Calculated properties

Calculations on PtAl2Fe9 (space group P-3m1) with PBEsol+DMFT yield a γ_el of 228.5 mJ/(mol K²). Calculations on GaCoRuTa (space group F-43m) with PBEsol+DMFT yield a γ_el of 17.544 mJ/(mol K²). Calculations on ordered Sr0.5Ca0.5Co2C2 (space group I422) with PBEsol+DMFT yield a γ_el of 10.485 mJ/(mol K²). Calculations on PtCo2Te6 (space group P-31m) with PBEsol+DMFT yield a γ_el of 12.528 mJ/(mol K²). With PBEsol+DMFT, we obtain for PdRuP (space group P4/nmm) (in the CoPdP lattice) a γ_el of 6.171 mJ/(mol K²). With PBEsol+DMFT, we obtain for HfIrCoZn (space group F-43m) a γ_el of 1.716 mJ/(mol K²). Calculations on CoGe2 (space group I4/mcm) with PBEsol+DMFT yield a γ_el of 3.984 mJ/(mol K²). Calculations on Fe5W3B8 (space group C2) with PBEsol+DMFT yield a γ_el of 137.66 mJ/(mol K²). Calculations on W2MoS4Te2 (space group P3m1) with PBEsol+DMFT yield a γ_el of 1.431 mJ/(mol K²). Calculations on ordered Ta0.5Nb0.5C (space group I41/amd) with PBEsol+DMFT yield a γ_el of 1.644 mJ/(mol K²). Calculations on Mn3P (space group Cmcm) (-0.8% strain applied along the [010] axis) with PBEsol+DMFT yield a γ_el of 55.28 mJ/(mol K²). Measurements on unstrained Mn3P (I-4) find a Sommerfeld coefficient of 104 mJ/(mol K²). With PBEsol+DMFT, we obtain for IrFe3Ti4 (space group P4/mmm) a γ_el of 19.896 mJ/(mol K²). Calculations on CuCo4Se8 (001) (space group F-43m) (thickness t = 4.9 Å) with PBEsol+DMFT yield a γ_el of 45.55 mJ/(mol K²). With PBEsol+DMFT, we obtain for Ti2Cr2C3 (space group R-3m) a γ_el of 15.029 mJ/(mol K²). Calculations on NiSnBiSb (space group Pm) with PBEsol+DMFT yield a γ_el of 6.048 mJ/(mol K²). Calculations on RhMnBaAsP (space group C2221) with PBEsol+DMFT yield a γ_el of 10.350 mJ/(mol K²). With PBEsol+DMFT, we obtain for ordered Hf0.5Zr0.5Mo2 (space group F-43m) a γ_el of 3.963 mJ/(mol K²). Calculations on RuCa2LiO6 (space group I4/m) (-0.8% strain applied along the [110] axis) with PBEsol+DMFT yield a γ_el of 21.86 mJ/(mol K²). With PBEsol+DMFT, we obtain for TaTiMg2N4 (space group P2/m) a γ_el of 5.032 mJ/(mol K²). Calculations on SnCoIn2 (space group P63/mmc) with PBEsol+DMFT yield a γ_el of 15.236 mJ/(mol K²). Calculations on RuNiGe2Si2 (space group R-3m) with PBEsol+DMFT yield a γ_el of 6.012 mJ/(mol K²). Calculations on CuNiSr2P2 (space group P-6m2) with PBEsol+DMFT yield a γ_el of 5.430 mJ/(mol K²). Calculations on AuNiIr4 (space group P4/mmm) with PBEsol+DMFT yield a γ_el of 15.768 mJ/(mol K²). With PBEsol+DMFT, we obtain for Ni5GeAs (space group P4/mmm) a γ_el of 13.720 mJ/(mol K²). With PBEsol+DMFT, we obtain for WRuCoAl (space group Pmmm) a γ_el of 27.944 mJ/(mol K²). Calculations on ScNb3C2P2 (space group P3m1) (+1% uniaxial strain along [1-100]) with PBEsol+DMFT yield a γ_el of 4.624 mJ/(mol K²). With PBEsol+DMFT, we obtain for CoV (space group Pm-3m) (-1.5% strain applied along the [111] axis) a γ_el of 25.38 mJ/(mol K²). With PBEsol+DMFT, we obtain for PdBaSi3 (100) (space group I4mm) (thickness t = 4.4 Å) a γ_el of 5.875 mJ/(mol K²). Calculations on Zr2Ta2NbCo (space group C2/m) with PBEsol+DMFT yield a γ_el of 9.912 mJ/(mol K²). Calculations on Pt3PdCo4 (space group Cm) ([100], [010] shear strain component = +1.5%) with PBEsol+DMFT yield a γ_el of 151.04 mJ/(mol K²). Calculations on ZnTi8Sb2 (space group C2/m) with PBEsol+DMFT yield a γ_el of 51.94 mJ/(mol K²). With PBEsol+DMFT, we obtain for MgTiAuPd (space group F-43m) a γ_el of 9.796 mJ/(mol K²).